Simulation summary

Ba<sub>2</sub>GeHfO<sub>6</sub> (Fm-3m) | hybrid DFT (HSE06) | theoretical VBM–CBM gap 5.83 eV
rutile-type F<sub>2</sub>Zn, pressurized to 9 GPa | DFT (PBEsol) | min. optical phonon freq. at Γ (imag. as negative) -71.85 cm⁻¹
Rb2S (Pnma) | an optimally tuned hybrid (PBE-based) | short-range HFX fraction α<sub>SR</sub> (tuned) 36.2 % | ⟨r²⟩ − ⟨r⟩² of the Wannier function used for tuning 2.54 Å²
Li2PdH2 (I4/mmm) | DFT (r2SCAN) | E<sub>f</sub> -0.46 eV atom⁻¹
TaWMoAl (F-43m) | DFT (LDA) | electronic density of states near the Fermi level (within about 0.2 eV) 1.024 states/eV per atom | average band velocity magnitude at E<sub>F</sub> 3.749 10⁵ m/s
ClLiO<sub>4</sub> (I-42m) | r2SCAN+rVV10 | E<sub>f</sub> -0.68 eV atom⁻¹ [experiment: ClLiO4 (Pnma): formation enthalpy -380 kJ/mol (at 298 K, by solution calorimetry)]
MgCdHg2Te4 (Pmm2), +1.5% uniaxial strain along [001] | PW91 | theoretical VBM–CBM gap 0.39 eV
LuAcS3 (Pnma) | DFT (PBEsol) | magnetic moment 0.00 Bohr magnetons per atom
InTaOBr4 (C2) | an independent-particle absorption spectrum (r2SCAN+rVV10, shifted to HSE06's gap) | 589 nm birefringence 1.218 | n at 589 nm 3.02 | theoretical absorption onset relative to the band gap 0.48 eV
O<sub>7</sub>Pr<sub>6</sub>Se<sub>2</sub> (P31m) | DFT (r2SCAN) | electronic dielectric constant 4.71 | frequency of the lowest Γ-point optical mode 97 cm⁻¹ | highest Γ-point phonon frequency including LO–TO splitting 547 cm⁻¹ | average frequency of the IR-active modes 214 cm⁻¹
antiperovskite Ca<sub>3</sub>OPb (Pm-3m) | DFT (r2SCAN) | magnetic moment 0.00 Bohr magnetons per atom
AsNTh (P4/nmm) | r2SCAN+rVV10 | cell volume per atom 20.9 Å³/atom
BeCCa (P6<sub>3</sub>/mmc) | DFT (r2SCAN) | theoretical density 2.74 g/cm^3 | atomisation energy per atom 4.50 eV atom⁻¹ | Fermi-level density of states 0.10 per eV per atom
AlMoNiW (F-43m) | DFT (PBE) (remark: doubtful: it includes the strain energy of another functional's geometry) | E<sub>f</sub> 0.07 eV atom⁻¹
Ta3V2Os3 (C2) | DFT (r2SCAN) | theoretical density 16.42 g/cm^3 | atomisation energy per atom 7.55 eV atom⁻¹ | Fermi-level density of states 0.51 per eV per atom
tetragonal BaO<sub>4</sub>W | DFT (PBEsol) | E<sub>f</sub> -2.70 eV atom⁻¹ [experiment: formation enthalpy -1703 kJ/mol (298 K)]